DFT results

crystal	symmetry	case	method	remark	result	observed
Li2PtH6	Fm-3m	-	r2SCAN	-	volumetric mass density 4.77 g/cm3; energy above the convex hull of competing phases -44 meV/atom; crystal binding energy relative to isolated atoms 2.96 eV per atom	-
Ba$_{2}$CsO$_{10}$Ta$_{3}$	P4/mmm, tetragonal	Ti substituting for Ta, Wyckoff position 1d (0.5, 0.5, 0.5), growth conditions most favorable for the defect	r²SCAN with HSE06 band edges	further charges may be stable	defect formation energy of the 0 charge state for E$_{F}$ at the valence band edge 1.25 eV; defect formation energy of the -1 charge state for E$_{F}$ at the valence band edge 2.22 eV	-
CeMnSi$_{2}$	Cmcm, orthorhombic	-	r2SCAN	-	avg. Bader charge (Ce) 1.41 e; avg. Bader charge (Mn) 0.34 e; avg. Bader charge (Si) -0.88 e	-
Lu$_{2}$O$_{3}$	C2/m, monoclinic	-	PBEsol	-	lowest zone-center optical phonon frequency (negative if imaginary) 46.26 cm^-1; average high-frequency dielectric constant 4.557; direction-averaged n(0) 2.135	Lu2O3 (Ia-3): electronic permittivity 4, refractive index 1.9349 (single crystal, at 589.3 nm, small-prism refractometry)
BaRu3O9	P21/m	-	r2SCAN	-	fractional change in magnetic moment per fractional change in volume 0.63; bulk modulus B 103 GPa	-
HoPO4	I41/amd	(101) surface, ending in Ho over 2 O, from the bulk band edges	r2SCAN	4f levels left out	surface electron affinity -1.29 eV	-
In$_{2}$Se$_{5}$	I4/m, tetragonal	T = 600 K	r²SCAN+rVV10	-	percentage ratio of third-order to harmonic forces under classical thermal sampling 26; Γ$_{4ph}$ as a percentage of Γ$_{total}$ for heat-carrying phonons 20; tunnelling contribution as a percentage of thermal conductivity 12	-
O$_{10}$Sr$_{4}$Zr$_{3}$	I4/mmm, tetragonal	(110) facet	r2SCAN	perhaps lowered by a distortion	γ$_{surf}$ 1.07 J m⁻²	-
LaPd2O4	I41/a	-	HSE06	-	max abs(m) in Pd atomic spheres 0.32 μ_B	-
C$_{15}$H$_{13}$ClN$_{2}$S	P-1, triclinic	-	r²SCAN+rVV10	-	m$_{e}$* 3.70 m0	-
ordered Ga$_{0.5}$Al$_{0.5}$N	P3m1, trigonal	C substituting for N, Wyckoff position 1b at (1/3, 2/3, 0.87)	HSE06	-	transition level ε(+1/0) measured from the VBM 0.54 eV; transition level ε(+1/0) measured down from the CBM 3.67 eV; transition level ε(0/-1) measured from the VBM 1.23 eV; transition level ε(0/-1) measured down from the CBM 2.98 eV	-
Ge$_{39}$P$_{12}$Se$_{27}$S$_{22}$ glass	-	-	r²SCAN+rVV10	a learned potential made the glass	optical dielectric constant 9.50; relative permittivity ε$_{r}$ (static) 16.9	-
CuI$_{3}$NaO$_{9}$	P-1, triclinic	-	r2SCAN	-	elastic constant C$_{11}$ 43.5 GPa; elastic constant C$_{12}$ 16.3 GPa; elastic constant C$_{13}$ 24.5 GPa; elastic constant C$_{22}$ 48.3 GPa; elastic constant C$_{23}$ 28.1 GPa; elastic constant C$_{33}$ 65.9 GPa	-
LaAl4Cm3O12	R32	-	r²SCAN shifted to the HSE06 gap	-	static refractive index n(0) 2.01; electronic part of the relative permittivity (ε$_{el}$) 4.05; RI at 589 nm 2.04; long-wavelength refractive-index anisotropy 0.023; birefringence at 589 nm 0.024; Abbe number 54	-
Hf$_{2}$N	Pnnm, orthorhombic	-	r²SCAN+D3(BJ)-ATM	-	average volume per atom 15.2 A^3/atom	-
MoW$_{5}$	C2/m, monoclinic	-	PET-OMat-S (machine-learned potential)	-	average volume per atom 16.1 A^3/atom	-
CaFe$_{2}$MgO$_{5}$	Cmcm, orthorhombic	-	r²SCAN+U	-	stabilisation energy of spiral magnetic order with respect to the lowest-energy collinear order 0.0 meV per magnetic atom; turn angle per unit length of the magnetic spiral 0 ° per nm; departure from collinearity between the closest mutually rotated neighbouring moments in the spiral 0.00 deg	-
Ba$_{5}$Mg$_{18}$Si$_{13}$	P-62m, hexagonal	(10-10) facet, Mg-terminated, with MgSi beneath and, on the other side, Ba-terminated, with Si beneath	r2SCAN	-	mean specific surface energy 0.79 J m⁻²; mean direction-averaged surface stress (tensile positive) 0.5 N/m	-
BiBrCaS$_{2}$	C2/m, monoclinic	(010) facet, 4.0 Å thick film	r2SCAN	-	VBM depth below vacuum 6.54 eV	-
Sn5S2Se2Te	R3m	+1.6% biaxial strain in the (10-10) plane, other dimensions held	HSE06	-	average nearest-neighbor distance ⟨d$_{NN}$⟩ 2.858 Å; shortest S–X distance (X in the first shell) 2.775 Å; distance from S to its farthest first-shell neighbor 3.207 Å	-
C$_{6}$H$_{6}$In$_{2}$F$_{2}$O$_{4}$	P-1, triclinic	-	r²SCAN+D3(BJ)-ATM	-	average volume per atom 10.8 A^3/atom	-
AgPd$_{3}$Pt$_{6}$	P-3m1, trigonal	-	r2SCAN	-	fractional change in magnetic moment per fractional change in volume 10.6; bulk modulus B 218 GPa	-
K2Si2O5	Cc	Al on Si's site, site 4a at 0.1 0.27 0.22, in the growth that favours it most	r²SCAN with HSE06 band edges	-	formation energy with the Fermi level at midgap 0.81 eV	-
Ba5Ir2O9	P321	-	r2SCAN	-	m$_{e}$* 6.00 m0	-